Sr2LaNbO6 [No. 87] | r2SCAN+D3(BJ) (remark: doubtful) | harmonic average of the effective mass of holes over crystal directions 2.373 m_0
Ac2MnN4 [P21/m] | DFT-r2SCAN | ρλ along the worst axis 170 ×10⁻¹⁶ Ω m² | transport spin polarization 100 %
Er2Cu(SO4)2(TeO3)2 [No. 2] | DFT-r2SCAN | elastic modulus c24 -0.8 GPa | elastic modulus c25 -5.8 GPa | elastic modulus c26 -2.9 GPa | elastic modulus c34 -0.7 GPa | elastic modulus c35 -3.0 GPa | elastic modulus c36 12.1 GPa
Ba3CrN3 [No. 176], mobile holes (h⁺) | HSE06 + SOC | Seebeck coefficient at room temperature and a carrier concentration of 1e+18 cm⁻³ -13 μV K⁻¹ | Seebeck coefficient at room temperature and a carrier concentration of 1e+19 cm⁻³ -13 μV K⁻¹ | Seebeck coefficient at room temperature and a carrier concentration of 1e+20 cm⁻³ -8 μV K⁻¹ | Seebeck coefficient at room temperature and a carrier concentration of 1e+21 cm⁻³ -10 μV K⁻¹
Li3AuHg2In3 [No. 189] | DFT-r2SCAN | formation energy -0.36 eV atom⁻¹
Hf2N [I41/amd], on the lattice of Ti2N | DFT-PBEsol | wavenumber of the lowest-lying optical phonon at the Brillouin zone centre (negative if imaginary) 151.2 cm^-1
BaMgWF7 [P21/c] | r2SCAN+U | volume per atom 13.8 A^3/atom
Sc6OsTe2 [No. 189] | r2SCAN+rVV10 | formation energy -0.79 eV atom⁻¹
BaCuAs2 [Cmcm], -1.5% biaxial strain in the (001) plane | TM | density of electronic states g(E) within roughly 0.2 eV on either side of the Fermi level 0.342 states/eV per atom
ScTe [No. 194] | r2SCAN+D3(BJ)-ATM | volume per atom 25.0 A^3/atom; vs observed: volume = 24.71 Å³/atom (293 K, diffraction)
Lu2O3 [No. 206], cerium incorporated on the lutetium sublattice, Wyckoff site 8a, x = 0, y = 0, z = 0 | DFT-HSE06 | charge-state transition level (1+/0) referenced to the VBM 2.99 eV | charge-state transition level (1+/0) under the CBM 2.37 eV
Cu2HgSiTeS3 [Cm] | DFT-r2SCAN | elastic modulus c11 128 GPa | elastic modulus c12 34.4 GPa | elastic modulus c13 56.6 GPa | elastic modulus c22 103 GPa | elastic modulus c23 60.8 GPa | elastic modulus c33 88.9 GPa
Ni3AuSb8 [R-3], (0001) surface, 7.3 Å film | PBEsol+DMFT | largest long-lived d-shell local moment in the paramagnetic state 0.087 μ_B | largest unscreened (instantaneous) d-shell local moment 0.975 μ_B
Ra3In2Bi4 [No. 12] | r2SCAN+rVV10 | density of electronic states at εF 0.14 per eV per atom
CaAg2US4 [No. 8] | DFT-r2SCAN | energy above hull (E_hull) 26 meV atom⁻¹ | cohesive energy 4.46 eV atom⁻¹ | mass density 5.79 g/cm3 | heat of formation with spin-orbit effects included -1.315 eV atom⁻¹
Ti2Mn3Fe [No. 166] | DFT-r2SCAN | ρλ along the worst axis 22.1 ×10⁻¹⁶ Ω m² | transport spin polarization -2 %
ZnGeF6 [R-3] | DFT-r2SCAN | energy above hull (E_hull) 0.0 meV atom⁻¹ | cohesive energy 3.98 eV atom⁻¹ | mass density 4.44 g/cm3
TaMo2O8 [No. 8] | r2SCAN+U | maximum phonon frequency 1033 cm^-1 | ωLO,max at Γ 1030 cm^-1 | arithmetic mean of the phonon frequencies 385 cm^-1 | ΘD from the first moment of the phonon DOS 739 K | largest gap in the phonon spectrum 218 cm^-1 | zero-point energy (ZPE) 71.6 meV atom⁻¹
Rb2YBiTe4 [No. 10] | r2SCAN + SOC | valence-band spin-splitting energy 0.00 meV | valence-band spin-splitting constant 0.00 eV Å | conduction band spin-splitting energy 0.00 meV | k-linear conduction-band spin-splitting coefficient 0.00 eV Å
Ga5Al3GeO14 (10-14) surface [No. 146] | DFT-r2SCAN (remark: perhaps lowered by a distortion) | surface formation energy 1.47 J/m²
LiCdAlF6 [No. 182] | vdW-DF-cx | mass density 4.15 g/cm3 | energy above the convex hull of competing phases 14 meV atom⁻¹
CuIn0.75Al0.25Te2 [I-42d], random alloy | r2SCAN+rVV10 | mean first-shell distance R for In–Te pairs 2.81 Å | mean first-shell distance R for Al–Te pairs 2.65 Å
YNiSi2 (131) surface [No. 63], Ni-terminated, with Si beneath | DFT-r2SCAN | average surface stress (fxx + fyy)/2 (positive in tension) 1.2 N/m
zinc-blende AlP [F-43m], Al on P's site | r2SCAN with HSE06 band edges (remark: further charges may be stable) | charge-state transition level (4+/1+) referenced to the VBM 0.44 eV | charge-state transition level (4+/1+) under the CBM 1.85 eV